Crystal  Space group  Case  observed  Method  Remark  Result
Ba2SnS4  Ama2  -  -  r2SCAN+rVV10  -  Ba 5p orbital occupancy per atom 6.0; barium 5p band centre (filled states only, valence band top at zero) -11.71 eV; Sn 5s orbital occupancy per atom 1.2; tin 5s band centre (filled states only, valence band top at zero) -7.70 eV; Sn 5p orbital occupancy per atom 2.0; S 3p orbital occupancy per atom 5.0
amorphous aluminum silicon calcium boron oxide (Al0.41Si0.26Ca0.24B0.09O1.51)  -  -  -  r2SCAN with HSE06's shift  a learned potential made the glass  theoretical Tauc gap 6.268 eV; index of refraction at 633 nm 1.606
In3As2P  Cmc21  -  In3As2P (alloy, F-43m): band gap = 0.7 eV (0 K, transmission edge and photoluminescence)  HSE06  -  theoretical minimum direct band gap 0.80 eV
LaGd3  P63/mmc, no. 194  -  -  r2SCAN  -  shear elastic modulus 21 GPa; elastic modulus (E) 53 GPa
Ni4PtAl5  P4/mmm  -  -  r2SCAN  -  elastic stiffness C11 221 GPa; elastic stiffness C12 159 GPa; elastic stiffness C13 163 GPa; elastic stiffness C33 228 GPa; elastic stiffness C44 122 GPa; elastic stiffness C66 122 GPa
CsCuCm2S4  Cmcm  -  -  r2SCAN+rVV10  -  energy above hull (E_hull) 0.0 meV/atom; crystal binding energy relative to isolated atoms 5.02 eV per atom; ρ_calc 6.82 g/cm^3; M_tot 0.00 μB per formula unit; energy of formation including the spin-orbit interaction -1.814 eV per atom
La2ZrNi9  R-3m  -  -  r2SCAN  -  average interband ε₂ between 800 and 2500 nm 53
PrMnO3  Pnma  -  -  r2SCAN+U  -  Mn–O nearest-neighbor distance 1.92 Å; Pr–O nearest-neighbor distance 2.40 Å
ZnBe2Se3  Cc, no. 9  holes  -  r2SCAN with spin–orbit coupling  -  absolute Seebeck coefficient S(T = 900 K) at doping level N = 1e+18 cm⁻³ 672 μV/K; absolute Seebeck coefficient S(T = 900 K) at doping level N = 1e+19 cm⁻³ 475 μV/K; absolute Seebeck coefficient S(T = 900 K) at doping level N = 1e+20 cm⁻³ 283 μV/K; absolute Seebeck coefficient S(T = 900 K) at doping level N = 1e+21 cm⁻³ 126 μV/K
Cs2Ac2ZrSe6  C2/m  Hf on Ac's site  -  r2SCAN+rVV10 with HSE06 band edges  further charges may be stable  luminescence band width at 300 K for capture of a hole by the defect with charge 0 0.30 eV
Au2Se  P4/nmm, no. 129  -  -  r2SCAN+rVV10  -  overall nucleus-to-nucleus thickness of the 2D sheet 3.03 Å; layer strain upon isolation from the bulk -0.5 %; centre-to-centre layer separation in the crystal 4.42 Å; shortest interlayer contact 3.54 Å
C2H18F6N8O2Si  P-1, no. 2  -  -  r2SCAN+rVV10  -  O–H nearest-neighbor distance 0.97 Å; N–H nearest-neighbor distance 1.01 Å; C–N nearest-neighbor distance 1.33 Å; Si–F nearest-neighbor distance 1.69 Å
CaMg5Se6  C2/m, no. 12  T/K = 300  -  r2SCAN  -  ω at 50% κ_ph accumulation 61 cm-1; ω at 90% κ_ph accumulation 132 cm-1
BiTiSbO6  P-31c, no. 163  T/K = 300  -  r2SCAN  -  median velocity of the phonons responsible for heat conduction 2.0 km s⁻¹
Cs2SrNb2O7  C2/m, no. 12  -  -  r2SCAN  -  effective mass of electrons 0.59 m_0
CuGaTe0.75S1.25  I-42d  random alloy  -  r2SCAN+rVV10  -  mean nearest-neighbour Cu–Te distance 2.55 Å; mean nearest-neighbour Cu–S distance 2.31 Å; mean nearest-neighbour Ga–Te distance 2.58 Å; mean nearest-neighbour Ga–S distance 2.33 Å